[r²SCAN] CrPd5Cu4 [P4/mmm]: formation energy from the elements = -0.13 eV/atom
[r2SCAN+U] CoTa2O6 [Pbcn, No. 60]: formation energy from the elements = -2.81 eV/atom
[r²SCAN] VCo2Pt6 [C2/m, No. 12]: formation energy from the elements = -0.27 eV/atom
[DFT-LDA] VPt2Ni2 [C2/m, No. 12] (remark: doubtful: it includes the strain energy of another functional's geometry): formation energy from the elements = -0.33 eV/atom
[PET-MAD-S 1.6 (machine-learned potential)] Cs2PoI6 [Fm-3m, No. 225]: formation energy from the elements = -1.19 eV/atom
[AM05] Ba7GaBi2O2 [I4/mmm, No. 139] (remark: doubtful: it includes the strain energy of another functional's geometry): formation energy from the elements = -1.41 eV/atom
[r²SCAN] Cu5NiGa2S8 [Imm2]: formation energy from the elements = -0.53 eV/atom
[r²SCAN] Ba4TiO6 [R-3c, No. 167]: formation energy from the elements = -3.04 eV/atom
[r²SCAN] Rh2Au2Hg2Cd3 [Cmmm]: formation energy from the elements = -0.09 eV/atom
[SCAN+rVV10] Cu6ZnGa [P-6m2, No. 187]: formation energy from the elements = -0.10 eV/atom
[r2SCAN+D3(BJ)] Mg4La2PtAg [Amm2]: formation energy from the elements = -0.48 eV/atom
[r2SCAN+rVV10] K2CuTaSe4 [Fddd]: formation energy from the elements = -1.09 eV/atom
[r2SCAN+rVV10] Te2O3F3 [R-3, No. 148]: formation energy from the elements = -1.58 eV/atom
[BEEF-vdW] B2 TiRu [Pm-3m, No. 221]: formation energy from the elements = -0.76 eV/atom; vs experiment: formation enthalpy -154 kJ/mol, or -0.798 eV per atom (by calorimetry)
[r2SCAN+rVV10] α-La2S3: formation energy from the elements = -2.54 eV/atom; vs experiment: formation enthalpy -1287 kJ/mol (orthorhombic)
[r²SCAN] Ru2TaSi [I4/mmm, No. 139]: formation energy from the elements = -0.56 eV/atom
[SCAN+rVV10] Zr2CN4 [P-3m1, No. 164]: formation energy from the elements = -1.38 eV/atom
[HSE06+D3] (NH4)2ThW6(HS3)2(S2)4S2Cl12 [P-1, No. 2]: formation energy from the elements = -0.75 eV/atom
[r²SCAN] orthorhombic BaZn2As2: formation energy from the elements = -0.84 eV/atom
[GGA-PBEsol] Ti2CoRuGe2 [Pmc21]: formation energy from the elements = -0.64 eV/atom
[r²SCAN] BaCu2Al2 [I4/mmm, No. 139]: formation energy from the elements = -0.18 eV/atom
[r²SCAN] Fe2CoRh [P4/mmm, No. 123]: formation energy from the elements = -0.22 eV/atom
[r2SCAN+rVV10] Tl2ThI4Br2 [C2/m]: formation energy from the elements = -1.23 eV/atom
[r²SCAN] Y2Co4InGe3 [P-4m2]: formation energy from the elements = -0.37 eV/atom
[r²SCAN] Y2MnC2 [C2/m, No. 12]: formation energy from the elements = -0.38 eV/atom
[rSCAN] MoSn2 [I4/mcm, No. 140]: formation energy from the elements = 0.05 eV/atom
[HSE] Nb3ZnPt4 [I4/mmm, No. 139]: formation energy from the elements = -0.62 eV/atom
[GGA-PBEsol] Ag4SiGeS6 [P1, No. 1]: formation energy from the elements = -0.30 eV/atom
[r²SCAN] YNbRh2Sb2 [Pmn2_1, No. 31]: formation energy from the elements = -0.94 eV/atom
[MACE-MPA-0 (machine-learned potential)] VW3Co4Ge4 [Pm, No. 6]: formation energy from the elements = -0.11 eV/atom
[RPBE] Co3O4 [Fd-3m, No. 227]: formation energy from the elements = -0.88 eV/atom; vs experiment: formation enthalpy -210 kcal/mol (spinel, 298 K)
[r2SCAN+rVV10] FrYPo2 [P63/mmc]: formation energy from the elements = -1.36 eV/atom